HSE06+D3 run on CB4Cl6O in R3m, #160, at 1 GPa finished: lattice constant a = 10.81 Å, lattice constant c = 7.326 Å, density = 1.908 g/cm³, mean distance to the nearest neighbour = 1.609 Å, shortest distance from Cl to its first shell of neighbours = 1.738 Å, longest distance from Cl to its first shell of neighbours = 1.745 Å; vs observed: CB4Cl6O (R3m) at ambient pressure: a = 11.15, c = 7.586 Å (292 K, diffraction)
r²SCAN run on BaFeSn in P-1, #2 finished: volume = 30.3 Å³ per atom
r2SCAN+rVV10 and r2SCAN run on BeGeSb2 in I-42d finished: mean electronic permittivity = 14.20
r²SCAN run on BaAuIn2Si in I4mm, #107 finished: resistivity from phonons at 300 K (in the basal plane) = 16.71 μΩ cm, resistivity from phonons at 300 K (along c) = 62.14 μΩ cm, electron-phonon coupling constant λ = 0.374, electrons' mean free path at 300 K = 10.30 nm
DFT-LDA run on Zr4Cr in R-3m, #166 (remark: doubtful: it includes the strain energy of another functional's geometry) finished: formation energy = 0.15 eV per atom
r²SCAN run on Fe2Ni5Rh5 in C2/m, #12 finished: formation energy = -0.04 eV per atom
r²SCAN run on CeRhGa in Pnma, #62 finished: mean Bader basin volume (Ce) = 20.7 Å³, mean Bader basin volume (Rh) = 21.8 Å³, mean Bader basin volume (Ga) = 17.0 Å³
r²SCAN run on ScIn2AlO6 in R3, #146 finished: electron mass (in the ab plane) = 0.34 m_e, electron mass (along c) = 0.39 m_e
r2SCAN+SOC run on RuTe8Cl2 in C2/c finished: valence spin splitting = 0.00 meV, valence spin splitting coefficient α = 0.00 eV Å, conduction spin splitting = 0.00 meV, conduction spin splitting coefficient α = 0.00 eV Å
GGA-PBEsol run on CrCo2 in P63/mmc finished: density = 9.118 g/cm³, mean distance to the nearest neighbour = 2.408 Å, lattice constant a = 2.448 Å, lattice constant c = 11.92 Å, mean distance from the Co site to its 12 nearest neighbours = 2.451 Å
r²SCAN run on Li2ZrWN4 in Pc, #7 finished: hydrostatic piezoelectric coefficient = 9.9 pC/N, largest piezoelectric shear coefficient = 34.9 pC/N, largest coupling of a shear thickness vibration = 20.9 %
r²SCAN run on HfWRuC in P-6m2, #187, substitutional Cr on the W site, site fraction 1/8 finished: substitution energy = 0.67 eV